With HSE, we obtain for BiAlS2 in P3m1, #156 a computed bandgap energy of 0.00 eV.

With r²SCAN, we obtain for Ca3AgIn in Cmcm, #63 an ε_1 at 633 nm of -8.7 and an imaginary part of the dielectric constant at a wavelength of 633 nm of 5.4.

With r2SCAN+rVV10 shifted to the HSE06 gap, we obtain for Cs3Pm2SmTe6 in C2/m, #12 a static refractive index n(0) of 2.48, an ε_∞ of 6.15, a n(589 nm) of 2.81, a double refraction at long wavelengths of 0.129, a birefringence (λ = 589 nm) of 0.252 and an absorption threshold for vertical transitions at α = 1 μm⁻¹ of 2.63 eV.

With r²SCAN, we obtain for TbRhGe2 in Immm a Tb 5d orbital occupancy per atom of 2.1, a barycentre of the filled part of the Tb 5d band referenced to the Fermi energy of -2.72 eV, a Rh 4d orbital occupancy per atom of 8.4, a barycentre of the filled part of the Rh 4d band referenced to the Fermi energy of -2.92 eV, a Ge 4s orbital occupancy per atom of 1.4 and a barycentre of the filled part of the Ge 4s band referenced to the Fermi energy of -8.86 eV.

Calculations on Y4Pd3 in R-3m with r²SCAN yield a reflectance (λ = 450 nm) of 37 %, a reflectance (λ = 550 nm) of 48 %, a reflectance (λ = 633 nm) of 52 % and a reflectance (λ = 650 nm) of 54 %.

Calculations on Ba2AuGaTe5 in Cmc21, #36 with r2SCAN+rVV10 yield a Ba 5p orbital occupancy per atom of 6.0, a barycentre of the filled part of the Ba 5p band referenced to the Fermi energy of -14.07 eV, an Au 5d orbital occupancy per atom of 9.7, a barycentre of the filled part of the Au 5d band referenced to the Fermi energy of -4.56 eV, a Ga 4s orbital occupancy per atom of 1.2 and a barycentre of the filled part of the Ga 4s band referenced to the Fermi energy of -7.58 eV.

Calculations on LaY2Zn4Si4 in Immm, #71 with r²SCAN yield a CIELAB lightness of 75, a CIE a* of 1, a CIELAB b* of -1 and a metric chroma C*_ab of 1.

With r²SCAN, we obtain for BaGa2GeS6 in P1, #1 a maximum TSM electromechanical coupling k² of 7.1 %, a maximum e_31,f of 0.46 C/m2 and a maximum harvesting FOM (e_31,f)²/(ε_0ε_r) of 1.7 GPa.

Calculations on Sc3IrO6 in R-3, #148 (elements: metals) with HSE yield an E_form of the lowest-energy stoichiometric antisite pair of 1.28 eV.

Calculations on Pt6Cu2B in Fm-3m, #225 with r²SCAN yield a computed band gap with SOC of 0.00 eV.

Calculations on tetradymite-type Bi2TeSe2 with vdW-DF-cx yield a cell volume per atom of 30.1 Å³ per atom. As measured, Bi2TeSe2 (R-3m) has a volume of 29.43 Å³/atom (diffraction).

Calculations on AuFeClBr3 in P1 with r²SCAN yield a maximum site-projected spin moment of 3.793 μ_B.

With r²SCAN, we obtain for ordered Hf0.5Ti0.5Zn in P4/mmm, #123 a Hf 5d PDOS at E_F (states/eV/Hf atom) of 0.61, a Ti 3d PDOS at E_F (states/eV/Ti atom) of 0.76 and a Zn 3d PDOS at E_F (states/eV/Zn atom) of 0.011.

With r²SCAN, we obtain for Mg2Zn2S3Se in Pm, #6 (under uniaxial strain of +1.6% in the [010] direction) a distance from Se to its farthest first-shell neighbor of 2.557 Å and an average Poisson strain of -0.509 %.

Calculations on C18H15ClN4O2 in P-1 with HSE yield a computed bandgap energy of 2.17 eV.

With r2SCAN+rVV10, we obtain for GeS2 in P42/nmc, #137 a dω_max/dP of 3.7 cm-1/GPa, a −∂ln ν/∂ln V for the topmost phonon mode of 0.21, a minimum phonon Gruneisen parameter with a low-frequency cutoff of 50 cm-1 of -0.4 and a bulk modulus of 26 GPa. Measurements on GeS2 (amorphous) find a bulk modulus of 13.5 GPa.